{"formula": "Sr3CaI8", "sg": "R-3m", "xc": "r²SCAN+rVV10 shifted to the HSE06 gap", "refractive index at long wavelengths": 1.88, "electronic permittivity": 3.54, "refractive index at 589 nm": 1.93, "birefringence at long wavelengths": 0.017, "birefringence at 589 nm": 0.018, "Abbe number": 25}
{"formula": "C7H9N2NaO6", "sg": "P-1, No. 2", "case": "positive charge carriers (holes)", "xc": "HSE06 + spin-orbit coupling", "highest power factor over relaxation time (300 K) [×10¹⁰ W/(m K² s)]": 7.6, "highest power factor over relaxation time (600 K) [×10¹⁰ W/(m K² s)]": 12, "highest power factor over relaxation time (900 K) [×10¹⁰ W/(m K² s)]": 14}
{"formula": "YHBr2", "sg": "R3m, No. 160", "xc": "r²SCAN+rVV10", "electron density of states mass [m_e]": 5.0, "effective density of conduction states at 300 K [per cm³]": 2.8e+20, "distance to the next conduction band [eV]": 0.19, "hole mass [m_e]": 1.3, "hole density of states mass [m_e]": 1.6, "effective density of valence states at 300 K [per cm³]": 5.1e+19}
{"formula": "β-copper(I) tetraiodomercurate(II)", "sg": "I-42m, No. 121", "xc": "r²SCAN+rVV10 and r²SCAN", "largest shear thickness coupling k2 [%]": 6.0, "largest clamped film e31f [C/m²]": 0.26, "largest harvesting figure [GPa]": 0.79}
{"formula": "C8H16CoO12", "sg": "P-1, No. 2", "xc": "r²SCAN+U+rVV10", "nearest neighbours (H–O) [Å]": 0.97, "nearest neighbours (H–C) [Å]": 1.08, "nearest neighbours (C–O) [Å]": 1.25, "nearest neighbours (C–C) [Å]": 1.39, "nearest neighbours (Co–O) [Å]": 2.04}
{"formula": "KNb3O12Te2", "sg": "Pbcm, No. 57", "xc": "r²SCAN", "field gradient Vzz (K) [×10²¹ V/m²]": 0.89, "field gradient's asymmetry (K)": 0.93, "quadrupole coupling size (K) [MHz]": 1.30, "highest NQR line (K) [MHz]": 0.735, "field gradient Vzz (Te) [×10²¹ V/m²]": -45.5, "field gradient's asymmetry (Te)": 0.11}
{"formula": "Bi4Se3S3", "sg": "Pmc2_1, No. 26", "case": "promethium substitutional on bismuth (Pm_Bi), 2b site (0.5, 0.42, 0.97), under growth conditions most favorable to the defect", "xc": "r²SCAN+rVV10 with HSE06 band edges", "formation energy with Fermi level in mid gap [eV]": 0.27}
{"formula": "Cd4TeSe3", "sg": "R3m, No. 160", "case": "fluorine substitutional on tellurium (F_Te)", "xc": "HSE", "transition level above valence band (+1/0) [eV]": 0.90, "transition level below conduction band (+1/0) [eV]": 0.01}
{"formula": "HgRbCsGeSe4", "sg": "I-4, No. 82", "xc": "PET-OMAD-S (machine-learned potential)", "volume [Å³/atom]": 33}
{"formula": "KHI", "sg": "R3m, No. 160", "xc": "r²SCAN+rVV10", "energy above hull [meV/atom]": 7, "cohesive energy [eV/atom]": 2.69, "density [g/cm³]": 3.12, "formation energy with spin-orbit coupling [eV/atom]": -1.114}
{"formula": "CaMgZn2Al", "sg": "I-4m2", "xc": "r²SCAN", "interband ε2 (3 eV)": 11, "interband ε2 (5 eV)": 3.8}
{"formula": "GaAuNi2", "sg": "P4/mmm, No. 123", "xc": "r²SCAN", "remark": "metallic, and in good metals electrons carry most of the heat", "electronic thermal conductivity by Wiedemann Franz at 300 K [W/(m K)]": 23, "bulk over shear modulus": 2.52, "longitudinal sound speed [km/s]": 4.79, "transverse sound speed [km/s]": 2.44, "mean sound speed [km/s]": 2.74, "Debye temperature [K]": 347, "minimum lattice thermal conductivity [W/(m K)]": 0.98}
{"formula": "Rb2In2Te6O16", "sg": "P-1, No. 2", "experiment": "volume = 17.27 Å³/atom (298 K, diffraction)", "xc": "revPBE", "volume [Å³/atom]": 20}
{"formula": "amorphous Si2N2O", "case": "chlorine interstitial (Cl_i)", "xc": "HSE", "remark": "this method missed its lab check in oxides; a learned potential made the glass", "standard deviation over sites of the vertical level above valence band (charge +1 to 0) [eV]": 0.61, "standard deviation over sites of the vertical level above valence band (charge 0 to -1) [eV]": 0.64}
{"formula": "HfMnSr2Se5", "sg": "Cmc2_1, No. 36", "case": "T = 600 K", "xc": "r²SCAN+rVV10", "frequency below which heat is carried (50%) [cm-1]": 31, "frequency below which heat is carried (90%) [cm-1]": 106}
{"formula": "gamma-tantalum oxynitride", "case": "hydrogen interstitial (H_i), growth conditions giving the lowest defect formation energy", "xc": "r²SCAN with HSE06 band edges", "formation energy with Fermi level at valence band top (charge +1) [eV]": -1.29, "formation energy with Fermi level at valence band top (charge -1) [eV]": 4.80}
{"formula": "rhombohedral aluminum fluoride (10-14) on top of cubic silicon (110)", "xc": "r²SCAN+rVV10 with HSE06 band edges", "valence offset (film less substrate) [eV]": -7.09, "conduction offset (film less substrate) [eV]": 2.54}
{"formula": "alpha-sodium antimony disulfide", "case": "ytterbium substitutional on sodium (Yb_Na)", "xc": "r²SCAN with HSE06 band edges", "remark": "further charges may be stable", "unpaired electrons (charge +2)": 1, "unpaired electrons (charge +1)": 0.00}
{"formula": "CdCuTlTe2", "sg": "Pnma, No. 62", "xc": "r²SCAN", "density [g/cm³]": 7.46, "energy above competing phases [meV/atom]": 52, "cohesive energy [eV/atom]": 2.63}
{"formula": "HfNa6O5", "sg": "I4mm, No. 107", "xc": "r²SCAN", "energy above hull [meV/atom]": 15, "cohesive energy [eV/atom]": 4.34, "density [g/cm³]": 4.18, "formation energy with spin-orbit coupling [eV/atom]": -2.087}
{"formula": "AlRhFeTi", "sg": "F-43m, No. 216", "xc": "HSE06 + spin-orbit coupling", "undoped conductivity over relaxation time (900 K) [×10¹⁸ per Ω m s]": 0.0096}
{"formula": "Cl as an interstitial at the interface of C54-TiSi2(010) on Si(001)", "case": "1.35×10¹⁴ per cm²", "xc": "HSE", "remark": "another sort of site lies lower; the contact is strongly strained; this method puts another site lower; a lone dopant may differ; an idealized interface; the same calculation in r2SCAN failed its lab check", "energy relative to the main interface site (as an interstitial, in the interior of Si) [eV]": 2.10, "energy relative to the main interface site (as an interstitial, in the interface) [eV]": -0.07, "energy relative to the main interface site (in place of Si, in the first atomic layer of Si) [eV]": -0.58, "energy relative to the main interface site (as an interstitial, in the interior of C54-TiSi2) [eV]": 3.37}
{"formula": "Pt4Ca5Li4", "sg": "I4/m, No. 87", "xc": "r²SCAN", "plasma frequency [eV]": 2.66, "rms Fermi velocity [×10⁵ m/s]": 3.65, "resistivity times mean free path [×10⁻¹⁶ Ω m²]": 28.1, "lowest plasma frequency [eV]": 2.46, "highest plasma frequency [eV]": 3.03, "resistivity times mean free path along best axis [×10⁻¹⁶ Ω m²]": 23.0}
{"formula": "Sn2CuTa", "sg": "P4/nmm, No. 129", "xc": "r²SCAN", "interband ε2 (0.5 eV)": 23, "interband ε2 (0.75 eV)": 24, "interband ε2 (1 eV)": 23, "interband ε2 (1.25 eV)": 37, "interband ε2 (1.5 eV)": 31, "interband ε2 (2 eV)": 28}